Simulation summary

## tetragonal Ir2MnSb in No. 139
r2SCAN results
maximum magnetic moment on an individual atom: 3.92 Bohr magnetons
spontaneous magnetization: 0.81 T
absolute spin polarisation at the Fermi level: 5 %
energy gain of the FM state over the most stable alternative spin configuration: 31 meV per magnetic atom

## Cd2SeTe in R-3m, +3% shear strain between [1-100] and [0001]
PW91 results
N(E) within ~0.2 eV of E_F: 0.303 states/eV per atom
avg. Fermi velocity v_F: 4.292 10⁵ m/s

## rhombohedral Ag3S8 in No. 148
r2SCAN results
crystal density: 4.22 g/cm3
E_coh: 2.90 eV/atom
density of states at the Fermi level: 0.684 per eV per atom

## trigonal InAl2P3 in No. 156
PBEsol+D3(BJ) results
hole effective mass m_h* harmonically averaged over directions: 0.297 mₑ

## YZn2 in Imma
r2SCAN results
formation enthalpy: -0.5 eV/atom
experimental value: formation enthalpy -143.8 kJ/mol (powder, 298 K, zinc vapour pressure by dew point)

## monoclinic Hf2WTiO8 in No. 6, (001) in-plane biaxial strain of -2.4%
PET-OMat-S (machine-learned potential) results
cell volume per atom: 12 Å³ per atom

## monoclinic NaHg2InO4 in No. 12
r2SCAN+rVV10 results
cell volume per atom: 15 Å³ per atom

## Bi2IrSe4Cl in C2/m
optB86b-vdW results
formation enthalpy: -0.5 eV/atom

## hexagonal TaWMoN3 in No. 187
PET-OMAD-S (machine-learned potential) results
cell volume per atom: 10 Å³ per atom

## marcasite FeS2 in Pnnm, +1.5% biaxial strain in the (001) plane
LDA results
hole effective mass m_h* harmonically averaged over directions: 0.742 mₑ
energy relative to the unstrained structure: 6.511 meV/atom
average of the two in-plane principal stresses (tension taken as positive): 5.697 GPa

## orthorhombic KNaZnGe in No. 59
r2SCAN+rVV10 results
crystal density: 3.12 g/cm3
E_compound − E_competing phases: 32 meV/atom
E_coh: 2.11 eV/atom

## MgO in Fm-3m, -0.8% uniaxial strain along [001]
PET-OMAD-S (machine-learned potential) results
energy relative to the unstrained structure: 0.479 meV/atom
uniaxial stress (tension positive): -2.084 GPa

## orthorhombic Cs2CaSn4 in No. 63, spin-restricted
r2SCAN results
cell volume per atom: 47 Å³ per atom

## antifluorite Na2Se, (111) in-plane biaxial strain of -0.5%
RPBE results
cell volume per atom: 28 Å³ per atom
experimental value: unstrained Na2Se (Fm-3m): volume 26.31 Å³/atom (diffraction)

## fcc Pt
PW91 results
N(E) within ~0.2 eV of E_F: 1.810 states/eV per atom
avg. Fermi velocity v_F: 4.264 10⁵ m/s
polarization-averaged intraband plasma energy: 8.809 eV
directionally averaged resistivity–mean free path product: 3.510 10⁻¹⁶ Ω m²
experimental value: plasma energy 5.15 eV (Drude fit by eye to infrared optical constants)

## monoclinic NiCr2S4 in No. 12
r2SCAN+rVV10 results
formation enthalpy: -0.9 eV/atom

## Tl4ZnTe3 in Iba2
r2SCAN+rVV10 results
total magnetic moment per atom: 0.0 μB/atom

## tetragonal Rb2GeTe5 in No. 140
r2SCAN+rVV10 results
shear modulus of elasticity: 10 GPa
Young's modulus of elasticity: 26 GPa

## orthorhombic ordered Cd0.75Hg0.25S0.5Se0.5 in No. 25, +1.5% equibiaxial strain in (100), other strain components zero
PBEsol results
energy relative to the unstrained structure: 4.165 meV/atom
average of the two in-plane principal stresses (tension taken as positive): 1.789 GPa

## Bi2TeSe2 in R3m
HSE06+D3 results
computed band gap E_g: 0.5 eV
experimental value: Bi2TeSe2 (alloy, R-3m): band gap 0.25 eV (ARPES at 10-80 K)

## zinc-blende BAs, uniaxially strained by -2.25% along [110]
HSE06@PBE results
computed band gap E_g: 1.6 eV
experimental value: unstrained BAs (zincblende, F-43m): band gap 1.82 eV

## Nb2AsP in Imm2, +1% uniaxial strain along [001]
PBE results
N(E) within ~0.4 eV of E_F: 0.294 states/eV per atom
energy relative to the unstrained structure: 0.856 meV/atom
uniaxial stress (tension positive): 1.752 GPa

## zinc-blende BeTe
GW (G0W0@PBE) results
computed lowest direct bandgap: 4.623 eV
experimental value: smallest direct gap 4.2 eV

## w-BN
PBEsol results
m_e*: 0.41 mₑ

## trigonal In3As2Sb (11-20) surface in No. 156, film 6.6 angstroms in thickness
PBEsol results
specific surface energy: 0.5 J m⁻²

## triclinic HgBeCl3 in No. 2
HSE06 results
computed band gap E_g: 3.9 eV

## cubic Sr in No. 225
PET-OMAD-S (machine-learned potential) results
Voigt–Reuss–Hill shear modulus: 6.41 GPa
Young's modulus (Voigt–Reuss–Hill average): 16.25 GPa
elastic stiffness coefficient c11: 14.97 GPa
elastic stiffness coefficient c12: 9.98 GPa
elastic stiffness coefficient c44: 11.80 GPa
isotropic Poisson ratio (VRH): 0.267
experimental value: shear modulus 6.03 GPa (α (A1), 298 K), Young's modulus 15.7 GPa (α (A1), 298 K), C11 14.7 GPa (single crystal, 298 K), C12 9.9 GPa (single crystal, 298 K), C44 9.9 GPa (from measured phonon spectra), Poisson's ratio 0.28 (fcc, polycrystal, derived from measured elastic moduli)

## trigonal LiAcMo3O8 in No. 156
r2SCAN+U results
cell volume per atom: 13 Å³ per atom

## BaAl2S4 in Ama2
r2SCAN results
total magnetic moment per atom: 0.0 μB/atom

## 2H-CuScO2
PET-OMAD-S (machine-learned potential) results
Voigt–Reuss–Hill shear modulus: 30.48 GPa
Young's modulus (Voigt–Reuss–Hill average): 85.38 GPa
elastic stiffness coefficient c11: 202.3 GPa
elastic stiffness coefficient c12: 77.66 GPa
elastic stiffness coefficient c13: 103.0 GPa
elastic stiffness coefficient c33: 378.6 GPa

## tetragonal MgRuRhSb in No. 129
r2SCAN results
shear modulus of elasticity: 83 GPa
Young's modulus of elasticity: 216 GPa

## Ca2YN2 in P-3m1
r2SCAN results
total magnetic moment per atom: 0.0 μB/atom